[HSE06+D3] SbGaS₃ (R3m): calculated lowest direct bandgap = 1.361 eV, direction-averaged hole mass m_h (harmonic mean) = 0.698 m0
[HSEsol] Si₂GeSn (P1): calculated largest E_g near the Fermi energy = 0.294 eV, calculated HOMO-LUMO energy gap ΔE_HL = 0.294 eV
[DFT (PBEsol)] KUCuS₃ (potassium uranium copper sulfide) (Cmcm): lattice constant a = 3.880 angstrom, unit-cell edge length b = 13.88 angstrom, c-axis length = 10.11 angstrom, D_calc = 5.331 g/cm³, mean distance to the closest neighbouring atom = 2.504 angstrom, shortest Cu nearest-neighbour distance = 2.278 angstrom [experiment: a = 3.971 Å (single crystal, 293 K, single-crystal X-ray diffraction, on the paper's own axes)]
[HSE06 + spin-orbit coupling] K₂CaV₂O₇ (potassium calcium vanadium oxide) (P-1), n-type conduction (remark: The electrons are so heavy that they may hop rather than move in bands, which the calculation assumes): peak τ-scaled power factor σS²/τ at 300 K = 3.7 ×10¹⁰ W/(m K² s), peak τ-scaled power factor σS²/τ at 600 K = 3.5 ×10¹⁰ W/(m K² s), peak τ-scaled power factor σS²/τ at 900 K = 3.0 ×10¹⁰ W/(m K² s)
[DD-RSH-CAM] 4H-SiC (P6₃mc), K at the C position (KC), Wyck. 2b, frac. coords. 1/3 2/3 0.44 (remark: further charges may be stable): luminescence band width at 300 K for capture of a hole by the defect with charge +1 = 0.32 eV
[r2SCAN meta-GGA] Ni-Rh-Sn compound NiRhSn₂ (P-3m1) (remark: metallic, and in good metals electrons carry most of the heat): B/G = 2.68, longitudinal wave speed c_L = 4.68 km/s, transverse acoustic velocity = 2.33 km/s, mean sound speed = 2.62 km/s, θ_Debye = 297 K, minimum lattice thermal conductivity κ_min = 0.75 W/m-K
[r2SCAN + spin-orbit coupling] Tl₃ScF₆ (thallium scandium fluoride) (Fm-3m), n-type conduction: Seebeck coefficient α for a doping density of 1e+18/cm³ at 900 K = -729 uV/K, Seebeck coefficient α for a doping density of 1e+19/cm³ at 900 K = -531 uV/K, Seebeck coefficient α for a doping density of 1e+20/cm³ at 900 K = -333 uV/K, Seebeck coefficient α for a doping density of 1e+21/cm³ at 900 K = -138 uV/K
[r2SCAN with HSE06 band edges] NiGe–CdZnTe₂(001) interface (remark: this method failed a lab check: a barrier's change between two contacts on one III–V crystal; this method failed a lab check: a barrier's change between two nitrides or other such compounds on Si or Ge): barrier height Φ_Bn = 0.72 eV, barrier height Φ_Bp = 0.75 eV